First-principles data

UBi2Cs2Se6 in C2/m, No. 12 / r2SCAN+rVV10 / distance to the convex hull 0.0 meV per atom / E_coh per atom 3.73 eV atom⁻¹ / calculated density 5.90 g/cc / formation energy with SOC -1.048 eV atom⁻¹
silver(III) oxide (Ag2O3) in Fdd2, No. 43 / r2SCAN meta-GGA / net magnetic moment μ 0.0 μB per atom
AlIn5As6 in P-4m2, No. 115 / r2SCAN meta-GGA / calculated density 5.295 g/cc / average nearest-neighbor distance ⟨dNN⟩ 2.601 Å / cell parameter a 4.267 Å / unit cell dimension c 18.10 Å / average distance from the As site to its 4 nearest neighbors 2.614 Å
Al2Cu3PdZr2 in P3m1, No. 156 / HISS / calculated E_gap 0.0 eV
HfRh2Ge in I4/mmm, No. 139 / r2SCAN meta-GGA / number of electrons in occupied 4d states per Rh atom 8.3 / centre of gravity of the occupied Rh 4d states with respect to the Fermi energy -3.28 eV / number of electrons in occupied 5d states per Hf atom 3.0 / centre of gravity of the occupied Hf 5d states with respect to the Fermi energy -3.64 eV / number of electrons in occupied 4s states per Ge atom 1.3 / centre of gravity of the occupied Ge 4s states with respect to the Fermi energy -10.04 eV
Ni2Sc6Sb in Immm, No. 71, 121Sb Mössbauer effect / r2SCAN meta-GGA / ⟨δ⟩ relative to InSb 1.60 mm/s
FeK2IO6 in Fm-3m, No. 225 / r2SCAN shifted to the HSE06 gap / refractive index in the long-wavelength limit 2.23 / electronic part of the relative permittivity (εel) 4.97 / refractive index at a wavelength of 589 nm 2.45 / photon energy hν at the 1 per micron onset of direct absorption 2.52 eV / calculated onset–gap separation (E_onset − E_gap) 0.20 eV / photon energy hν at the 10 per micron onset of direct absorption 2.94 eV
MgTiTa2O8 in C2, neutral Ti-on-Ta antisite (8-fold site), 24-atom cell, from the pure elements / r2SCAN meta-GGA / E_f 2.7 eV
C14H16N14Zn in C2/m, No. 12, valence-band holes / r2SCAN + spin-orbit coupling (remark: The holes are so heavy that they may hop rather than move in bands, which the calculation assumes) / S (900 K, doping 1e+18 cm⁻³) 768 μV K⁻¹ / S (900 K, doping 1e+19 cm⁻³) 570 μV K⁻¹ / S (900 K, doping 1e+20 cm⁻³) 371 μV K⁻¹ / S (900 K, doping 1e+21 cm⁻³) 167 μV K⁻¹
Pcca BiGaO3(010) covered by P63mc MoN(11-20) / r2SCAN+rVV10 / closest atomic contact across the interface 1.73 Å / interface dipole (ID) 1.05 eV
bixbyite indium oxide / optB86b-vdW / cell volume per atom 13 Å3/atom [measured: volume = 12.94 Å³/atom (diffraction)]
MnGeTeO6 in P312 / r2SCAN+U / rms thermal displacement of Mn atoms parallel to c at 298 K 0.078 Å / 298 K rms displacement ⟨u_⊥c²⟩^(1/2) of manganese atoms 0.084 Å / rms thermal displacement of Ge atoms parallel to c at 298 K 0.073 Å / 298 K rms displacement ⟨u_⊥c²⟩^(1/2) of germanium atoms 0.057 Å / rms thermal displacement of Te atoms parallel to c at 298 K 0.065 Å / 298 K rms displacement ⟨u_⊥c²⟩^(1/2) of tellurium atoms 0.054 Å